Table 7. Atomic electron affinity of some elements
Element	EA (kJ/mol)
iridium	151
platinum	205